With r²SCAN, we obtain for MgO (space group Fm-3m) (remark: without LO-TO splitting) a highest optical phonon frequency at Γ of 399 cm-1. As measured, it has a highest zone-centre phonon of 396 cm⁻¹ (rocksalt, single crystal, 300 K, infrared spectroscopic ellipsometry).
With r²SCAN, we obtain for Hf2WPd (space group P4/mmm) (+3% uniaxial strain along [110]) (remark: without LO-TO splitting) a highest optical phonon frequency at Γ of 168 cm-1.
Calculations on AgAuSe (space group P21, No. 4) with r²SCAN+rVV10 (remark: without LO-TO splitting) yield a highest optical phonon frequency at Γ of 224 cm-1.
With r²SCAN, we obtain for Sn(SeO3)2 (space group Pa-3, No. 205) (remark: without LO-TO splitting) a highest optical phonon frequency at Γ of 876 cm-1.
With r²SCAN, we obtain for CuNbO3 (space group C2/m, No. 12) (remark: without LO-TO splitting) a highest optical phonon frequency at Γ of 883 cm-1.
With r²SCAN, we obtain for In4GaAlN6 (space group P3m1, No. 156) (remark: without LO-TO splitting) a highest optical phonon frequency at Γ of 775 cm-1.
Calculations on Zr3TiS8 (space group R-3m, No. 166) with PET-OMAD-S+D3(BJ) (machine-learned potential) (remark: without LO-TO splitting) yield a highest optical phonon frequency at Γ of 345 cm-1.
Calculations on Sc2PtAg (space group P4/mmm, No. 123) with MACE-MPA-0 (machine-learned potential) (remark: without LO-TO splitting) yield a highest optical phonon frequency at Γ of 207 cm-1.
Calculations on KAgTlAlS4 (space group I-4, No. 82) with PET-OMat-S (machine-learned potential) (remark: without LO-TO splitting) yield a highest optical phonon frequency at Γ of 398 cm-1.
Calculations on HgBeS2 (space group Pna21, No. 33) with r²SCAN (remark: without LO-TO splitting) yield a highest optical phonon frequency at Γ of 553 cm-1.
Calculations on MgCu (space group P4/mmm, No. 123) (at the lattice parameters of MgNi) with HSEsol (remark: without LO-TO splitting) yield a highest optical phonon frequency at Γ of 302 cm-1.
With MACE-MPA-0 (machine-learned potential), we obtain for CrAu5 (space group Cmmm) (on the lattice of WAu5) (remark: without LO-TO splitting) a highest optical phonon frequency at Γ of 169 cm-1.
Calculations on Cu3RhF8 (space group C222) with r²SCAN (remark: has imaginary modes; without LO-TO splitting) yield a highest optical phonon frequency at Γ of 529 cm-1.
Calculations on Mn(HSO4)2 (space group P21/c, No. 14) with r²SCAN+U (remark: without LO-TO splitting) yield a highest optical phonon frequency at Γ of 3319 cm-1.
With r²SCAN, we obtain for CaMg2WN4 (space group Pmn21, No. 31) (remark: without LO-TO splitting) a highest optical phonon frequency at Γ of 924 cm-1.
With PBEsol, we obtain for CsScH2P2O8 (space group P21/c, No. 14) (remark: without LO-TO splitting) a highest optical phonon frequency at Γ of 3356 cm-1.